Computed values

Task: estimate the r2SCAN+D3(BJ) result for a sheet of MgBi2Te4 in R-3m (1 layer).
Answer: heat of formation -0.43 eV/atom

Task: estimate the DFT (r2SCAN) result for cubic triuranium silicide.
Answer: bulk modulus B_0 141 GPa
Measurements on U3Si (I4/mcm) find a bulk modulus of 101.8 GPa.

Task: estimate the r2SCAN+U+rVV10 result for Mo3SeCl7 in P3m1.
Answer: max. atomic-sphere spin moment m_s 2.21 μB

Q: What does DFT (r2SCAN) give for Co incorporated on the Ga site (CoGa) in non-crystalline InGaZnO₄ (average over sites) (remark: the same calculation in HSE06 failed its lab check; a learned potential made the glass)?
A: The (+1/0) defect level above the top of the valence band is 0.45 eV and the (0/−1) defect level above the top of the valence band is 1.77 eV.

Q: What does HSE06+BSE give for elemental nitrogen (N) in C222₁ (at 2 GPa)?
A: The lowest direct exciton binding energy is 5.501 eV, the lowest optically allowed excitonic transition energy is 7.590 eV, the strong optical absorption onset E_onset at 10 μm⁻¹ is 7.554 eV, the reflectance at 589 nm is 3.754 % and the refractive index at 589 nm is 1.481.
Experimentally, N2 (solid) at ambient pressure has a refractive index of 1.22 (4 K).

Q: What does BLYP give for Bi2MnTe4 in R-3m (remark: it relaxed far from the starting structure; from a calculation that gave no moduli)?
A: The elastic tensor component C11 is 32.2 GPa, the elastic tensor component C12 is 11.7 GPa, the elastic tensor component C13 is 0.0 GPa, the elastic tensor component C33 is 0.0 GPa, the elastic tensor component C44 is 0.0 GPa and the elastic tensor component C66 is 10.3 GPa.

Task: estimate the r2SCAN with HSE06 band edges result for a vacancy on the O sublattice (VO) in Tm₆UO₁₂ in R-3 (Wyckoff position 18f (0.03, 0.22, 0.4)) (remark: further charges may be stable).
Answer: no. of unpaired electrons for defect charge +2 0.00 and no. of unpaired electrons for defect charge +1 1

Task: estimate the AM05 result for HgGeF₆ in R-3.
Answer: volume 12.9 Å³ per atom

Task: estimate the r2SCAN+rVV10 with HSE06 band edges result for the B3 BeTe(110)/defect chalcopyrite ZnAl₂Te₄(100) heterojunction.
Answer: band offset VBM(BeTe) − VBM(ZnAl₂Te₄) 0.55 eV and band offset CBM(BeTe) − CBM(ZnAl₂Te₄) 0.73 eV

Q: What does revPBE+D3 give for chromium difluoride (CrF₂) in P2₁/c (remark: D3 may have made this false)?
A: The heat of formation is -2.17 eV/atom.
Experiment gives it a formation enthalpy of -778 kJ/mol (298 K).

Q: What does r2SCAN shifted to the HSE06 gap give for Li4Sn3O8 in R-3m?
A: The refractive index at 589 nm (E ⊥ c) is 1.84 and the refractive index at 589 nm for light polarized along c is 1.77.

Q: What does r2SCAN+rVV10 give for MgSn2Te3 in Fddd?
A: The energy separation between the two highest valence bands is 0.22 eV.

Task: estimate the hybrid DFT (HSE06) result for BaCu₂TiS₄ in I222 (at 4.5 GPa).
Answer: cell parameter a 5.953 Å, unit cell dimension b 7.034 Å, c-axis lattice parameter 7.917 Å, density 4.413 g/cm3, mean distance to the closest neighbouring atom 2.319 Å and minimum first-shell distance around S 2.198 Å

Q: What does DFT (r2SCAN) give for Tb₂Ni₂Sn in P4/mbm?
A: The Tb 5d orbital occupancy per atom is 2.3, the DOS-weighted average of E − E_F over occupied Tb 5d states is -2.37 eV, the Ni 3d orbital occupancy per atom is 8.9, the DOS-weighted average of E − E_F over occupied Ni 3d states is -1.76 eV, the Sn 5s orbital occupancy per atom is 1.4 and the DOS-weighted average of E − E_F over occupied Sn 5s states is -7.82 eV.

Q: What does HSEsol give for Ti₂Pd₃ in C2/m?
A: The volume is 14.8 Å³ per atom.
As measured, Ti2Pd3 (Cmcm) has a volume of 15.33 Å³/atom (diffraction).

Task: estimate the r2SCAN+rVV10 result for Na2EuZnSb2 in Pmc21.
Answer: magnitude of the spin contribution to the europium magnetic moment in the presence of SOC 6.82 μB and net spin moment with SOC 6.96 μB per formula unit

Task: estimate the DFT (r2SCAN) result for TaRhAu in Imm2.
Answer: modulus of rigidity (G) 65.0 GPa, elastic modulus 177 GPa, Poisson's ratio σ 0.36, density 16.4 g/cm3, bulk modulus (K) 208 GPa and universal anisotropy factor A_U 4.5

Q: What does DFT (r2SCAN) give for CaAgAsO₄ in Cmcm?
A: The modulus of rigidity (G) is 38.0 GPa, the elastic modulus is 101 GPa, the Poisson's ratio σ is 0.33, the density is 4.91 g/cm3, the bulk modulus (K) is 95.3 GPa and the universal anisotropy factor A_U is 0.34.

Task: estimate the r2SCAN+rVV10 result for C₆H₆NO₆P in P2₁.
Answer: first-order pressure coefficient of the electronic gap -129 meV/GPa, calculated band-gap deformation potential dE_g/d ln V 2.13 eV, calculated direct-gap volume deformation potential a_V 2.13 eV and bulk modulus (K) 16.5 GPa

Task: estimate the hybrid DFT (HSE06) result for the (010) surface of Ag2GeO3 in P212121 (ending in O over O and AgGe, from the bulk band edges).
Answer: surface ionization potential (IP) 6.31 eV

Task: estimate the DFT (LDA) result for SrRhAl₄Si₂ in P4/mmm.
Answer: volume 17.8 Å³ per atom

Q: What does DFT (r2SCAN) give for Mg₂ScHf₃N₆ in C2/m?
A: The elastic constant C11 is 394 GPa, the elastic constant C12 is 113 GPa, the elastic constant C13 is 127 GPa, the elastic constant C22 is 478 GPa, the elastic constant C23 is 81.0 GPa and the elastic constant C33 is 427 GPa.

Task: estimate the DFT (r2SCAN) result for LaMgNi₄ in F-43m.
Answer: ε_1 at 633 nm -9.0 and imaginary part of the relative permittivity at 633 nm 20

Task: estimate the DFT (PBEsol) result for La₂Pd₄AuSb₃ in C222.
Answer: cell parameter a 6.403 Å, unit cell dimension b 6.447 Å and c-axis lattice parameter 10.51 Å